Task: estimate the r2SCAN result for Hf2Pd in I4/mmm.
Answer: interband contribution to ε$_2$ at 3 eV 16 and interband contribution to ε$_2$ at 5 eV 12

Task: estimate the r2SCAN result for a vanadium atom occupying a Sn lattice site in IrSn in P-3m1 (1 out of 18).
Answer: D(E) averaged from about 0.4 eV below to about 0.4 eV above E$_F$ 0.389 states/eV per atom

Task: estimate the HSE06 + spin-orbit coupling result for conduction electrons in ScInSe$_3$ in Cmc2$_1$.
Answer: Seebeck coefficient (1e+18 cm⁻³ doping, 300 K) -541 uV/K, Seebeck coefficient (1e+19 cm⁻³ doping, 300 K) -343 uV/K, Seebeck coefficient (1e+20 cm⁻³ doping, 300 K) -151 uV/K and Seebeck coefficient (1e+21 cm⁻³ doping, 300 K) -23 uV/K

Task: estimate the r2SCAN result for MgPd$_{14}$Bi in P4/mmm.
Answer: optical reflectivity R at 450 nm 60 %, optical reflectivity R at 550 nm 64 %, optical reflectivity R at 633 nm 67 % and optical reflectivity R at 650 nm 68 %

Q: What does SCAN give for CSi$_3$ in Pmmn?
A: The D(E) averaged from about 0.2 eV below to about 0.2 eV above E$_F$ is 0.049 states/eV per atom.

Q: What does HSE06 give for N (nitrogen) in R-3c?
A: The calculated energy band gap is 9.72 eV.
In experiments on N2 (Pa-3), the optical gap is 8.5 eV (film, 6 K, VUV absorption).

Task: estimate the PBEsol+U result for alpha′-NaV$_2$O$_5$ (r2SCAN+D3 geometry) (remark: on the structure from r²SCAN+D3, of the electrons alone, at long wavelengths).
Answer: index of refraction 2.92 and optical birefringence 2.15

Q: What does SevenNet-l3i5 (machine-learned potential) give for Sc6Bi4SeS in C2/m?
A: The formation energy from the elements is -1.01 eV per atom.

Q: What does r2SCAN give for PdAlO$_2$ in P6$_3$/mmc?
A: The volume is 10.4 Å^3/atom.

Q: What does r²SCAN+rVV10 give for Sr$_6$AsP$_2$I$_3$ in C2/m?
A: The principal component of the electric field gradient at the arsenic site is 3.59 ×10²¹ V/m², the EFG asymmetry parameter η at the As site is 0.01, the As quadrupolar coupling constant C$_Q$ (absolute value) is 27.0 MHz, the As NQR frequency ν$_{NQR}$ (highest line) is 13.5 MHz, the principal component of the electric field gradient at the phosphorus site is 1.51 ×10²¹ V/m² and the EFG asymmetry parameter η at the P site is 0.00.

Task: estimate the r²SCAN+rVV10 result for CaCd$_3$Br$_8$ in R-3m.
Answer: layer thickness between outermost atomic planes 3.17 angstrom, single-layer strain on separation from the parent crystal 0.0 %, d$_{interlayer}$ (bulk) 6.31 angstrom and shortest interatomic distance between layers 3.87 angstrom

Q: What does r2SCAN give for CaPt2GaGe in P4/nmm?
A: The formation energy from the elements is -0.87 eV per atom.

Task: estimate the WC result for GaBP$_2$ in P-4m2.
Answer: calculated energy band gap 0.19 eV

Task: estimate the r²SCAN+D3(BJ) result for an ultrathin sheet of Hf$_2$Pt$_3$S$_7$Se$_3$ in Cm (number of layers: 2).
Answer: cleavage energy 0.36 J/m²

Q: What does r2SCAN give for Co$_3$Si in I4/mcm?
A: The mean atoms-in-molecules (AIM) basin volume for Co is 10.6 Å³ and the mean atoms-in-molecules (AIM) basin volume for Si is 10.6 Å³.

Q: What does r²SCAN+rVV10 give for RbSr3Br7 in C2/m?
A: The formation energy from the elements is -2.31 eV per atom.

Task: estimate the PET-OMat-S (machine-learned potential) result for PbSnSSe in R3m (biaxially strained by +2.4% in the (0001) plane).
Answer: lowest zone-centre optic mode frequency (negative when imaginary) -52.96 1/cm

Task: estimate the r²SCAN+rVV10 with HSE06 band edges result for a Co atom occupying a Cd lattice site (Co$_\text{Cd}$) in zinc-blende cadmium telluride.
Answer: no. of unpaired electrons for defect charge 0 3 and no. of unpaired electrons for defect charge -1 2

Task: estimate the r²SCAN+rVV10 result for amorphous As30Si14Ge5Se51 (remark: a learned potential made the glass).
Answer: density 3.966 g/cm³, E-modulus 16.128 GPa, mean coordination number 2.687, avg. bond length 2.382 angstrom and formation energy E$_f$ -0.170 eV per atom

Task: estimate the PBEsol+DMFT result for a Ga atom occupying an In lattice site (Ga$_\text{In}$) (site 2 of 2) in Ni$_{15}$In$_4$Sn in P4/mmm (doped with 25% gallium).
Answer: maximum dynamically screened moment of a d shell in the paramagnetic state 0.231 μ_B and max. instantaneous d moment 1.029 μ_B

Q: What does r2SCAN give for LaMg2AuSn in I4mm?
A: The worst-axis resistivity scaling figure of merit ρ$_0$ × λ is 31.9 ×10⁻¹⁶ Ω m².

Q: What does HSE06 give for a Fe atom occupying a W lattice site (Fe$_\text{W}$) in WAs$_2$ (tungsten diarsenide) in C2/m (1 out of 12)?
A: The D(E) averaged from about 0.4 eV below to about 0.4 eV above E$_F$ is 0.232 states/eV per atom.

Q: What does r2SCAN give for BaAu4In in C2/m (remark: metallic, and in good metals electrons carry most of the heat)?
A: The Pugh's ratio B/G is 5.75, the longitudinal sound velocity is 2.75 km s⁻¹, the sound velocity v$_T$ (shear mode) is 1.03 km s⁻¹, the mean sound speed is 1.17 km s⁻¹, the Debye temperature T$_D$ is 121 K and the minimum phonon thermal conductivity is 0.32 W/m·K.

Q: What does r2SCAN give for M'-LuTaO4 in P2/c?
A: The volume is 12.0 Å^3/atom.
When LuTaO4 (P2/c) is measured, the volume is 11.92 Å³/atom (diffraction).